First-principles data

* SrCuInS3 [P21/m], strontium on the indium site, in the growth that favours it most: r2SCAN with HSE06 band edges (remark: further charges may be stable) ΔEf(q = -1) with the Fermi energy at the VBM 1.00 eV
* La2MnPd4Ge3 [P-4m2]: DFT (r2SCAN) ΔEf -0.82 eV per atom
* Fr2NaBiBr6 [Fm-3m]: r2SCAN+rVV10 Vzz at the Fr nucleus 0.00 ×10²¹ V/m², Vzz at the Na nucleus 0.00 ×10²¹ V/m², Vzz at the Bi nucleus 0.00 ×10²¹ V/m², Vzz at the Br nucleus 21.2 ×10²¹ V/m², ηQ(Br) 0.00, Br quadrupolar coupling magnitude 158 MHz
* BaAuCmSe3 [Cmcm]: r2SCAN+rVV10 splitting between the top valence band and the next same-spin band 0.03 eV
* C20H14F2 [P21/c]: r2SCAN+rVV10 shifted to the HSE06 gap zero-frequency electronic refractive index 1.95, optical dielectric constant 3.81, refractive index n (λ = 589 nm) 2.08, optical anisotropy Δn in the long-wavelength limit 0.411, birefringence Δn at 589 nm 0.506, Abbe number 8.7
* SiO2 [Ibam], 1s core orbital of oxygen: hybrid DFT (HSE06) binding energy relative to the valence band maximum 527.97 eV
* Ti2O3 [C2/c], bands: r2scan, kelvin: 600: r2SCAN+DMFT on the frontier bands at 600 K, paramagnetic frontier-band DMFT gap in the paramagnetic phase 0.0 eV, long-lived local moment from DMFT on the frontier bands 0.40 Bohr magnetons; vs observed: Ti2O3 (corundum, R-3c): band gap 0.2 eV (optical conductivity)
* Mg2TiGeO6 [C2/m]: r2SCAN+D3(BJ)-ATM (remark: doubtful) electron band mass 1.29 m0
* rhombohedral Bi(01-12) deposited on tetragonal CsAuCl3(001): r2SCAN+rVV10 (remark: this method failed a lab check: work of separation) separation work 0.19 J/m2
* HfZrO4 [Pc], substitutional lanthanum on the zirconium site next to substitutional nitrogen on the oxygen site, an ordered alloy: PBE0 (+1/+2) CTL above the VBM 2.16 eV, (0/+1) CTL above the VBM 2.32 eV, (-2/0) CTL above the VBM 2.69 eV
* fluorite-type GeO2: hybrid DFT (HSE06) theoretical electronic band gap 1.21 eV; vs observed: GeO2 (rutile, P42/mnm): band gap 4.6 eV (single crystal, spectroscopic ellipsometry)
* NiSi in contact with Si(001), with interfacial Hf: r2SCAN with HSE06 band edges (remark: this method failed its lab check) Ec − EF at the interface 0.45 eV, EF − Ev at the interface 0.67 eV
* K3Ce2TmS6 [C2/m]: r2SCAN+rVV10 shifted to the HSE06 gap (remark: 4f levels left out) photon energy hν at the 1 per micron onset of direct absorption 3.08 eV, theoretical absorption onset relative to the band gap 0.07 eV, photon energy hν at the 10 per micron onset of direct absorption 5.46 eV, α_dir(589 nm) 0.00 per μm, η_max of an ideal 0.5 μm thick solar cell (direct transitions only) 3.3 %
* TlPTeO5 [P-1], at 300 K: DFT (r2SCAN) cutoff frequency for 50% of the phonon heat transport 64 cm-1, cutoff frequency for 90% of the phonon heat transport 393 cm-1
* Sr2SnI6 [R-3m]: PBE0 theoretical electronic band gap 3.15 eV
* K5IBr4 [I4/mmm]: r2SCAN+rVV10 energy separation ΔE to the next valence band 0.00 eV